formula	space group	case	method	result	observed
CuFSeSr	P4/nmm	-	HSE06	calculated band-gap energy 2.49 eV	CuFSeSr (P4/nmm): optical gap = 2.8 eV (at an unstated temperature, by optical transmission, on a film)
Br2Pd2S	I4_1/amd	-	HSE06	calculated band-gap energy 1.96 eV	-
SrGaGeH	P3m1	+1% biaxial strain in the (0001) plane	WC	average volume per atom 19.0 A^3/atom	-
Ir2P2Pa	P-3m1	-	PBEsol, Reuss's bound at 300 K	Reuss lower bound on the bulk modulus at T = 300 K from GGA-PBEsol 199 GPa	-
LiMgO4V	Cmcm	-	r2SCAN	static k value 8.9	static permittivity = 9.1 (microwave dielectric measurement)
face-centered cubic Pt	-	-0.8% [110] uniaxial strain	LDA	average volume per atom 14.7 A^3/atom	unstrained Pt (Fm-3m): volume = 15.09 Å³/atom (diffraction)
antifluorite Li2Se	-	at 6 GPa	PBEsol	hole effective mass mh* harmonically averaged over directions 0.519 mₑ; G_VRH 31.81 GPa; E_VRH 80.60 GPa; second-order elastic constant C11 93.12 GPa; second-order elastic constant C12 39.81 GPa	-
Hg2InNaO4	C2/m	-	r2SCAN+rVV10	calculated Kane energy at the minimum direct band gap 0.00 eV	-
BeCuF4	Pnma	-	HSE06	calculated band-gap energy 4.49 eV	-
inverse Heusler Fe2GeRh	-	-	PBE	calculated band-gap energy 0.00 eV	-
SiTa2	I4/mcm	biaxially strained by +3% in the (110) plane	PBEsol	bulk resistivity at room temperature 47.0 μΩ·cm	unstrained SiTa2 (I4/mcm): resistivity = 124 μΩ cm (293 K)
HgPd5Se	P4/mmm	-	PBE	average volume per atom 17.0 A^3/atom	-